Calculations on Fr2KInF6 (Fm-3m) with r²SCAN yield a m*_DOS (electrons) of 0.46 m_0, an effective density of states in the conduction band at 300 K of 7.9e+18 cm^-3, an energy separation between the two lowest conduction bands of 2.67 eV, a hole effective mass mp* of 6.4 m_0, a hole DOS effective mass of 26 m_0 and an effective density of states in the valence band at 300 K of 3.3e+21 cm^-3.
With r²SCAN+rVV10, we obtain for orthorhombic TeSeBr (Cmcm) a small-sphere absorption in water over the 400–700 nm range of 34 μm²/μm³ and a small-sphere absorption in water over the 700–1350 nm range of 1.1 μm²/μm³.
Calculations on hexagonal Sc2Al intermetallic (P63/mmc) with PET-OMATPES (a learned potential that was trained on r²SCAN), at its own relaxed structure and not DFT's yield a heat of formation of -0.38 eV atom⁻¹.
With HSE06, we obtain for a (100)-cut slab of Ba3Al2Sn2 intermetallic (thickness: approx. 11 Å) a calculated bandgap energy of 0.00 eV.
Calculations on an Au(001)/Sr-terminated orthorhombic perovskite-structured SrHfO3(101) stack with r²SCAN+rVV10 (remark: this method failed a lab check: a work of adhesion's change between two substrates) yield a work of separation (WoS) of 0.92 J/m², a W_adh (upper limit 2 × metal surface energy) of 0.92 J/m² and an equilibrium contact angle of 110 °.
With MS1, we obtain for tetragonal InMn2Rh3 intermetallic (P4/mmm) a magnetization M of 1.45 Bohr magnetons per atom.
Calculations on orthorhombic ScMg2In intermetallic (Amm2) with r²SCAN yield a heat of formation of -0.25 eV atom⁻¹.
Calculations on trigonal NiPdPuO6 (nickel palladium plutonium oxide) (P-31c) with r²SCAN+U yield a calculated lowest direct bandgap of 0.72 eV.
With r²SCAN+U, we obtain for wurtzite CoO (P63mc) a magnetization M of 0.00 Bohr magnetons per atom.
Calculations on the (110) surface of BaSrHfSnO6 (F-43m) (ending in half a plane of O over BaSrHfSnO2, from the bulk band edges) with r²SCAN yield an E_vac − E_VBM of 6.63 eV.
With r²SCAN+rVV10, we obtain for Ti3AlC2(0001) (P63/mmc)/SiO2(10-10) (P3221) a d_min (film–substrate) of 2.00 Å.
Calculations on tetragonal Ti4CoPd3 intermetallic (P4/mmm) with r²SCAN yield a modulus of elasticity in shear of 54.6 GPa, an E of 147 GPa, a Poisson coefficient of 0.35, a ρ_calc of 7.92 g/cm^3, a hydrostatic bulk modulus of 157 GPa and a universal anisotropic index of 0.77.
Calculations on rhombohedral CaPtO3 (calcium platinum oxide) (R-3) with r²SCAN yield an E above hull of 76 meV/atom, an atomization energy per atom of 4.97 eV atom⁻¹, a ρ_calc of 7.38 g/cm^3 and a formation energy per atom including spin-orbit coupling of -1.737 eV atom⁻¹.
Calculations on holes in TlBSe3 (Cc) with r²SCAN + SOC (remark: The undoped crystal's own electrons and holes change the coefficient by 10 μV/K or more up to 10¹⁸ per cm³ at 900 K, and the second set's often at heavier doping and lower temperature too. Those values hang on the gap, and on giving electrons and holes the same relaxation time. r2SCAN usually makes a gap too narrow. HSE06 gives these bands a gap of 1.56 eV) yield a Seebeck coefficient at 600 K and a carrier concentration of 1e+18 cm⁻³ of 624 μV K⁻¹, a Seebeck coefficient at 600 K and a carrier concentration of 1e+19 cm⁻³ of 426 μV K⁻¹, a Seebeck coefficient at 600 K and a carrier concentration of 1e+20 cm⁻³ of 232 μV K⁻¹ and a Seebeck coefficient at 600 K and a carrier concentration of 1e+21 cm⁻³ of 76 μV K⁻¹.
Calculations on Mg2Au8Ga (Immm) with r²SCAN yield an electronic DOS at the Fermi energy of 0.26 per eV per atom.
With PET-OMAD-S (machine-learned potential), we obtain for hexagonal CaAuSb (calcium gold antimonide) (P63mc) a bulk modulus B of 61 GPa.
With HSE06 + SOC, we obtain for tetragonal Bi2Cu2O2TeSe (P4mm) an intrinsic Seebeck coefficient at 600 K of -15 μV K⁻¹ and an intrinsic Seebeck coefficient at 900 K of -19 μV K⁻¹.
With r²SCAN, we obtain for monoclinic Cu2InSe2S (Cc) a heat of formation of -0.48 eV atom⁻¹.
Calculations on the (001) surface of orthorhombic LiCaSb (lithium calcium antimonide) (Pnma) (thickness t = 8.2 Å) with LDA yield a calculated lowest direct band-gap energy E_dir of 0.894 eV.
Calculations on CaSbO2I (P21/m) with r²SCAN yield an effective hole mass mh parallel to [10−1] of 0.63 m_0, a hole mass along the b-axis of 0.99 m_0 and an effective hole mass mh parallel to [101] of 2.0 m_0.
Calculations on orthorhombic Sc5As2Te2 (Cmce) with r²SCAN yield a modulus of elasticity in shear of 41.3 GPa, an E of 104 GPa, a Poisson coefficient of 0.26, a ρ_calc of 5.31 g/cm^3, a hydrostatic bulk modulus of 70.7 GPa and a universal anisotropic index of 0.16.
With r²SCAN, we obtain for triclinic KGaSn2F8 (potassium gallium tin fluoride) (P-1) a me* at 5° from the (010) plane normal of 0.59 m_0, an electron mass 10° off the a-axis of 0.92 m_0 and an effective mass of electrons at an angle of 16° to [10−1] of 2.4 m_0.
Calculations on aragonite-type PrBO3 with r²SCAN, quasi-harmonic to first order yield an αV/3 at 300 K (r2SCAN) of 11.6 ×10⁻⁶ K⁻¹, a r2SCAN-calculated mean Grüneisen constant at 300 K of 1.73, an αV BT (300 K, r²SCAN) of 3.94 MPa/K, a linear thermal expansion coefficient along the a axis at 300 K (r2SCAN) of 18.7 ×10⁻⁶ K⁻¹, a r2SCAN lattice thermal expansion coefficient (1/b)(db/dT) at 300 K of 8.7 ×10⁻⁶ K⁻¹ and a thermal expansion coefficient along the c axis at 300 K calculated with r2SCAN of 7.5 ×10⁻⁶ K⁻¹.
With r²SCANh, we obtain for monoclinic In6S7 (indium sulfide) (P21/m) (geometry optimized with r2SCAN) a calculated bandgap energy of 0.89 eV. Experiment gives it a band gap of 0.93 eV (optical band-edge spectroscopy).